Simulation summary

Calculations on β-molybdenum diboride in R-3m, rhombohedral with r²SCAN yield a volume per atom of 9.1 Å³/atom. Experiment gives MoB2 (P6/mmm) a volume of 8.14 Å³/atom (diffraction).